Computed values

Formula, Symmetry, System, Method, Remark, Result, experiment
rutile-type palladium(II) fluoride, P4₂/mnm, -, PBEsol, without LO-TO splitting, highest zone-center phonon frequency 393 cm-1, -
Hf₂NH₂, P3̄m1, -, r2SCAN+rVV10, -, net magnetic moment 0.00 μB/atom, -
3R beta-CuSCN, R3m, -, r2SCAN+rVV10, -, density 3.04 g/cm³; energy above competing phases 302 meV/atom; cohesive energy 4.78 eV/atom, CuSCN (phase not stated): density 2843 kg/m³ (298 K)
CaAu₃Ge, P4/nmm, -, r2SCAN, -, density 11.19 g/cm³; energy above competing phases 26 meV/atom; cohesive energy 3.74 eV/atom; states at Fermi level 0.41 per eV per atom, -
NbMoO₅Br, Cm, -, r2SCAN+rVV10, -, density 4.72 g/cm³; energy above competing phases 61 meV/atom; cohesive energy 5.75 eV/atom, -
(C₂N₂SCl₂)₂(Cl₂), P1̄, -, r2SCAN+D4, -, density 1.92 g/cm³, -
cristobalite-type boron phosphate, -, under biaxial strain of +1% in the (001) plane, r2SCAN, -, volume 10.7 Å³/atom, unstrained BPO4 (I-4): volume 10.38 Å³/atom (diffraction)
sinoite (disilicon dinitride oxide), -, -, "r2SCAN, static, by perturbation theory", -, powder's static d 0.69 pm/V; static d for like polarisations in the best direction 0.97 pm/V, -